r²SCAN+rVV10 run on Nb6LaS8 in P-3 finished: average volume per atom = 18 A^3/atom
r2SCAN meta-GGA run on NaSb3F10 in P63 finished: average volume per atom = 16 A^3/atom; vs observed: volume = 16.14 Å³/atom (diffraction)
HSE06 hybrid DFT run on zinc silicon nitride (ZnSiN2) in Pmc21 finished: average volume per atom = 10 A^3/atom
r2SCAN meta-GGA run on cubic Laves phase W2Zr finished: average volume per atom = 18 A^3/atom; vs observed: volume = 18.51 Å³/atom (diffraction)
r2SCAN meta-GGA run on Sc2GdB6 in P6/mmm finished: average volume per atom = 11 A^3/atom
DFT (PBEsol) run on half-Heusler titanium nickel tin in F-43m, under 2.5 GPa pressure finished: average volume per atom = 17 A^3/atom; vs observed: TiNiSn (F-43m) at ambient pressure: volume = 17.44 Å³/atom (diffraction)
DFT (PBEsol) run on Hf2TaC3 in P-3m1 finished: average volume per atom = 12 A^3/atom
CHGNet 0.3.0+D3(BJ) (machine-learned potential) run on lithium iodide (LiI) in Fm-3m, (001) plane strained biaxially by -1.5% finished: average volume per atom = 25 A^3/atom; vs observed: unstrained LiI (Fm-3m): volume = 27.00 Å³/atom (diffraction)
GFN1-xTB (tight binding) run on ReMo3S8 in P-6m2, under 1.5 GPa pressure (remark: doubtful: it relaxed to a cell whose proportions differ from the given one's by over 8%) finished: average volume per atom = 17 A^3/atom
r2SCAN meta-GGA run on Na6OS2 in P-62m finished: average volume per atom = 18 A^3/atom
r2SCAN meta-GGA run on SnTi2 in P63/mmc finished: average volume per atom = 18 A^3/atom; vs observed: volume = 17.81 Å³/atom (diffraction)
r²SCAN+rVV10 run on NaCa(BF4)3 in P312 finished: average volume per atom = 17 A^3/atom